{"compound": "RbSbB2O6", "space_group": "Cc", "method": "DFT (r2SCAN)", "wavenumber of the highest-lying longitudinal polar phonon [cm-1]": 1491}
{"compound": "Au5Sb3", "space_group": "P4/mmm", "method": "DFT (r2SCAN)", "(ρλ)_max (worst transport axis) [×10⁻¹⁶ Ω m²]": 12.5}
{"compound": "Lu7ScHf6N14", "space_group": "P1", "method": "DFT (r2SCAN)", "magnetic moment per atom [μB per atom]": 0.00}
{"compound": "HfThBr8", "space_group": "I-4m2", "method": "DFT-PBEsol", "computed direct gap Eg,dir [eV]": 2.458}
{"compound": "C22H30N4O12Zn3", "space_group": "P-1", "method": "r2SCAN+rVV10 shifted to the HSE06 gap", "computed onset energy in excess of the band gap Eg [eV]": 0.04, "direct-transition absorption onset at α = 10 × 10⁴ cm⁻¹ [eV]": 3.24, "direct absorption coefficient at 589 nm [per μm]": 0.00}
{"compound": "BaSb2S4", "space_group": "P21/c", "method": "r2SCAN+rVV10", "root mean square displacement (RMSD) of S along the crystallographic a axis at 298 K [angstrom]": 0.115, "S rms displacement from equilibrium along b, ⟨u_b²⟩^(1/2), at 298 K [angstrom]": 0.123, "rms displacement of S along c at 298 K [angstrom]": 0.136}
{"compound": "AgCuHgSnS4", "space_group": "I-4", "system": "electrons", "method": "r2SCAN + SOC", "remark": "The undoped crystal's own electrons and holes change the coefficient by 10 μV/K or more up to 10¹⁸ per cm³ at 300 K, up to 10¹⁹ at 600 K and up to 10¹⁹ at 900 K, and the second set's often at heavier doping and lower temperature too. Those values hang on the gap, and on giving electrons and holes the same relaxation time. r2SCAN usually makes a gap too narrow. HSE06 gives these bands a gap of 0.72 eV", "largest ratio of power factor to scattering time at 300 K [×10¹⁰ W/(m K² s)]": 0.73, "largest ratio of power factor to scattering time at 600 K [×10¹⁰ W/(m K² s)]": 2.8, "largest ratio of power factor to scattering time at 900 K [×10¹⁰ W/(m K² s)]": 6.8}
{"compound": "La6WO12(21-34)", "space_group": "R-3", "system": "terminated by 2 O over La6WO8, from the bulk band edges", "method": "DFT (r2SCAN)", "E_vac − E_VBM [eV]": 5.09}
{"compound": "ZnSeO3", "space_group": "Pnma", "system": "substitutional Cl on the O site (Cl_O), 8d site (0.19, 0.08, 0.37), growth conditions most favorable to the defect", "method": "r2SCAN with HSE06 band edges", "formation energy with the Fermi level at midgap [eV]": 2.57}
{"compound": "AuCu3-type YbSn3", "method": "DFT (r2SCAN)", "volume per atom [Å³/atom]": 25.7, "experimental value": "volume = 25.68 Å³/atom (diffraction)"}
{"compound": "AgZnGaS3", "space_group": "Cm", "method": "DFT (r2SCAN)", "formation energy from the elements [eV atom⁻¹]": -0.73}
{"compound": "Bi4In2S9(0001)", "space_group": "P-3c1", "system": "terminated by In over 3 S, from the bulk band edges", "method": "r2SCAN+rVV10", "surface electron affinity χ [eV]": 5.46}
{"compound": "Nb6FeRu5", "space_group": "C2/m", "method": "DFT (r2SCAN)", "volume per atom [Å³/atom]": 15.6}
{"compound": "SrO2", "space_group": "C2/c", "method": "GW (G0W0@r2SCAN)", "computed band gap [eV]": 6.11}
{"compound": "HgCdSe2", "space_group": "Cm", "method": "r2SCAN+rVV10", "electron DOS mass mde [m_e]": 0.028, "conduction-band effective DOS at 300 K [per cm³]": 1.2e+17, "energy separation to the next conduction band [eV]": 1.46, "hole effective mass [m_e]": 0.96, "density-of-states mass md* for holes [m_e]": 1.2, "valence-band effective DOS at 300 K [per cm³]": 3.4e+19}
{"compound": "BaAgSb(10-10) [P63/mmc] covered by Ca(111) [Fm-3m]", "method": "r2SCAN+rVV10", "remark": "this method failed a lab check: work of separation", "interface separation energy [J/m²]": 1.03}